Simulation summary

compound, space group, system, lab value, functional, remark, result
HfTi4Sn, "P6/mmm, no. 191", -, -, r²SCAN, -, computed E_gap 0.00 eV
CaLuCuTe3, "P2_1/m, no. 11", -, -, r²SCAN+rVV10, -, ΔE_hull 14 meV/atom; cohesion energy 4.36 eV atom⁻¹; volumetric mass density 6.50 g/cc; E_form (SOC) -1.281 eV atom⁻¹
Al2BiAs, "I-42d, no. 122", -, -, r²SCAN and r²SCAN+rVV10, -, highest polar LO phonon frequency 360 1/cm
Be2BO3H, "R-3c, no. 167", -1.5% biaxial strain in the (0001) plane, -, HSE, -, electron effective mass m* 1.23 m_e
NaIO2F2, "Cmcm, no. 63", n-type conduction, -, HSE06 with spin–orbit coupling, -, absolute Seebeck coefficient S(T = 900 K) at doping level N = 1e+18 cm⁻³ -792 uV/K; absolute Seebeck coefficient S(T = 900 K) at doping level N = 1e+19 cm⁻³ -593 uV/K; absolute Seebeck coefficient S(T = 900 K) at doping level N = 1e+20 cm⁻³ -395 uV/K; absolute Seebeck coefficient S(T = 900 K) at doping level N = 1e+21 cm⁻³ -197 uV/K
Sc5Ni4Cu, "P4/mmm, no. 123", -, -, r²SCAN, -, electronic density of states at the Fermi level N(EF) 0.69 per eV per atom
Ca4DyO(BO3)3, "Cm, no. 8", -, -, r²SCAN, 4f levels left out, switching energy barrier ΔE (upper limit) 404 meV/atom; upper limit on the intrinsic ferroelectric switching field Esw 234 MV/cm; E_nonpolar − E_polar 404 meV/atom
Sc3GeS2 (001) surface, "Immm, no. 71", "outermost layer ScS, subsurface ScGe", -, r²SCAN, -, E_vac − EF 2.62 eV
Mg3PtSn, C2/m, -, -, r²SCAN, -, color coordinate L* 81; a* (CIELAB colour) 0.00; CIELAB yellow-blue coordinate b* -3; chroma (C*ab) 3
MgCdZn2S4, I-42m, -, -, GW (G0W0 from r²SCAN), -, computed smallest direct gap 3.67 eV; quasiparticle residue at the top of the valence band 0.78; quasiparticle renormalization factor Z at the CBM 0.81; computed energy gap including spin-orbit interaction 3.65 eV; computed minimum direct band gap with spin-orbit coupling 3.65 eV
SrZnO2, "R-3m, no. 166", at 6 GPa, "SrZnO2 (Pnma): band gap 3.95 eV (nanostructure, optical absorption edge)", DD-RSH-CAM, -, computed E_gap 5.65 eV
alpha-Si3N4, -, As_i center, -, DD-RSH-CAM, further charges may be stable, ZPL (e⁻ capture at q = +1) 3.99 eV; lattice relaxation energy for electron capture by the +1 charge state 1.56 eV; average phonon energy for electron capture in charge state +1 64 meV; lower limit of the Huang-Rhys parameter for electron capture at q = +1 24.5; classical energy barrier to non-radiative electron capture by the defect in charge state +1 0.94 eV; emission peak energy for radiative electron capture in charge state +1 2.43 eV